Computed values

According to r²SCAN, ThRu$_{3}$B$_{2}$ in P6/mmm, No. 191 has an average volume per atom of 13.5 A^3/atom. Experimentally, ThRu3B2 (P6/mmm) has a volume of 13.54 Å³/atom (diffraction).
According to r²SCAN+rVV10, CaNbVO$_{6}$ in P1, No. 1 has an enthalpy of formation of -2.98 eV per atom.
According to r²SCAN, TiSn2O4 in P21/c has a theoretical density of 5.24 g/cm^3, a ΔE vs. competing phases of 43 meV atom⁻¹ and an atomization energy per atom of 5.41 eV per atom.
According to HSE, GeSi$_{2}$C$_{3}$ in Cmc2$_{1}$, No. 36 has a theoretical bandgap energy of 3.24 eV.
According to r²SCAN, Ta$_{3}$Ni$_{4}$Bi$_{2}$ in I4/mmm, No. 139 has a theoretical density of 12.43 g/cm^3, a ΔE vs. competing phases of 156 meV atom⁻¹, an atomization energy per atom of 5.31 eV per atom and a density of states at the Fermi level of 0.55 per eV per atom.
According to G0W0@r²SCAN, MgGaAlSe4 in I-4 has a min. E$_{g}$^dir (G0W0, r2SCAN start) of 3.92 eV and a difference between the direct and fundamental band gaps (G0W0 from r2SCAN) of 0.00 eV.
According to r²SCAN, Na$_{2}$Pd$_{2}$O$_{3}$ in P2$_{1}$/m, No. 11 has an enthalpy of formation of -1.01 eV per atom.
At the HSE level, NaCdAs in Pnma, No. 62 shows a theoretical minimum direct band gap of 0.29 eV.
According to HSEsol, Al$_{4}$TeS$_{5}$ in Imm2, No. 44 has a theoretical bandgap energy of 3.40 eV.
At the r²SCAN level, SrPt3Si2 in P6/mmm shows a theoretical bandgap energy of 0.00 eV.
At the r²SCAN fit to orders level, Li$_{2}$MnCrO$_{4}$ in C2/c, No. 15 (transition: Néel) shows a mean-field Néel temperature T_N from energy mapping of 270 K, a Curie-Weiss temperature from energy mapping of -288 K, a magnon bandwidth W from a fit to the energies of magnetic configurations of 44 meV and a magnon speed from a fit to the energies of magnetic configurations of 11.6 km s⁻¹.
At the a learned potential, on a structure that the potential relaxed and DFT didn't level, Ba3SbF4 in P4/mmm shows a volume of the MLFF-optimized structure without DFT optimization of 24.06 A^3/atom, an E$_{f}$ (MLIP energy and geometry, not DFT-relaxed) of -3.404 eV per atom and a machine-learned force field energy above the hull of competing phases (MLFF-optimised geometry, not optimised by DFT) of 41 meV atom⁻¹.
According to r²SCAN, B$_{2}$AsBi in P-4m2, No. 115 has a theoretical density of 7.505 g/cm^3, a mean nearest-neighbor separation of 2.180 Å, an a of 3.613 Å, a c lattice constant of 5.178 Å and an average distance from the Bi site to its 4 nearest neighbors of 2.318 Å.
At the r²SCAN level, ScIr$_{2}$ in I-42d, No. 122 shows an enthalpy of formation of -0.82 eV per atom. Measurements on ScIr2 (Fd-3m) find a formation enthalpy of -199 kJ/mol (by direct synthesis calorimetry).
At the HSE06+D3 level, antimony trifluoride in C2/c, No. 15 shows a theoretical bandgap energy of 5.51 eV. As measured, SbF3 (Ama2) has an optical gap of 4.3 eV (UV-vis-NIR absorption edge).
At the r²SCAN level, Zr3Ni2S2 in R-3m shows a theoretical density of 6.40 g/cm^3, a ΔE vs. competing phases of 235 meV atom⁻¹, an atomization energy per atom of 5.63 eV per atom and a density of states at the Fermi level of 0.93 per eV per atom.
At the r²SCAN level, a neutral Ge vacancy (next to 2 Ge, 2 Mo, 3 Si and 3 W) in WMoGe2Si2 in Amm2 (36-atom cell, from the pure elements) shows a formation enthalpy of 1.80 eV.
According to r²SCAN, sodium tetrachloropalladate in P4/m, No. 83 has an ε$_{inf}$ of 2.92, a lowest optic-mode frequency ω$_{opt}$,min of 49 cm^-1, a maximum zone-center phonon frequency with LO-TO splitting of 344 cm^-1 and a frequency of Na vibrating in phase with its periodic images of 122 cm^-1.
At the r²SCAN+U level, ZnNi$_{4}$O$_{5}$ in C2/m, No. 12 shows a theoretical minimum direct band gap of 2.91 eV.
At the r²SCAN level, calcite-type scandium borate (at p = 4.5 GPa) (remark: doubtful) shows a directional harmonic mean hole mass ⟨1/m$_{h}$*⟩⁻¹ of 1.709 m_e.
According to r²SCAN+rVV10, scandium bromide in R-3, No. 148 has a highest Γ-point phonon frequency without LO–TO splitting of 298 cm^-1, a frequency of the most intense Raman mode in the 120–400 cm⁻¹ range of 171 cm^-1, a Raman efficiency of the most intense line between 120 and 400 cm⁻¹ of 412.6 10⁻⁹ per cm and steradian, a Raman efficiency summed over all non-longitudinal modes between 120 and 400 cm⁻¹ of 585.9 10⁻⁹ per cm and steradian and an area of the most intense Raman band in the 120–400 cm⁻¹ range as a percentage of the full-spectrum area of 49 %.
According to r²SCAN, Y$_{2}$NiAu in Fm-3m, No. 225 has a theoretical density of 8.45 g/cm^3, a ΔE vs. competing phases of 89 meV atom⁻¹, an atomization energy per atom of 4.66 eV per atom and a density of states at the Fermi level of 0.71 per eV per atom.
According to RPBE, D022 vanadium trialuminide in I4/mmm, No. 139 (+3% (001) biaxial strain, out-of-plane dimension fixed) has a theoretical bandgap energy of 0.00 eV.
At the r²SCAN level, CaNiCd$_{2}$ in Cmcm, No. 63 shows a spectral width of the hyperbolic region of 0.00 eV, a chroma of 7, a CIELAB L* of 84, a color coordinate a* of -2, a colour coordinate b* of 7 and a smallest principal plasma frequency ħω_p of 3.59 eV.
At the PET-MAD-S 1.6+D3(BJ) (machine-learned potential) level, a sheet of beta-GaS in P63/mmc (3 layers) shows a cleavage energy of 0.31 J m⁻².
According to r²SCAN+rVV10, KSeCN in R3m has an enthalpy of formation of -0.32 eV per atom.
According to r²SCAN+rVV10, Ra$_{2}$SrBr$_{6}$ in P-62m, No. 189 has a static ε$_{r}$ of 9.1.
At the r²SCAN level, NaMn(SO$_{4}$)F in C2/c, No. 15 shows a largest atomic magnetic moment of 4.10 Bohr magnetons, a saturation magnetization of 0.00 T and a min(E$_{non}$-FM) − E$_{FM}$ of -21 meV per magnetic atom.
At the G0W0 with spin-orbit coupling level, ilmenite-type CaPbO3 in R-3 shows a theoretical bandgap energy of 3.11 eV.
According to DFT-LDA, TiAgIr2 in P4/mmm (on the lattice of TiAgAl2) has an average DOS within approximately ±0.2 eV of the Fermi level of 0.838 states/eV per atom and a mean Fermi speed of 2.962 10⁵ m/s.
According to DFT-LDA, alpha-Zr$_{2}$N$_{2}$S has an average volume per atom of 14.0 A^3/atom. As measured, it has a volume of 14.43 Å³/atom (diffraction).
At the r²SCAN+rVV10 level, LiBeN in Pnma, No. 62 shows a theoretical density of 2.42 g/cm^3, a ΔE vs. competing phases of 88 meV atom⁻¹ and an atomization energy per atom of 4.37 eV per atom.